Formula; Space group; System; Functional; Site-resolved spin magnetic moment of Ni [μB]; measured
ilmenite nickel titanium oxide; R-3; -; HSE06 hybrid DFT; 1.71; ordered moment = 2.2 μB (trigonal, for Ni, 4.2 K)
trinickel tellurate; R3; structure optimized with r2SCAN+U; PBEsol with its own U and V; 1.70; ordered moment = 1.93 μB (for Ni, taken as equal on the three Ni sites, at 1.5 K, by neutron diffraction, on a powder)
Ni3P; I-4; -; r2SCAN+D3; 0.00; -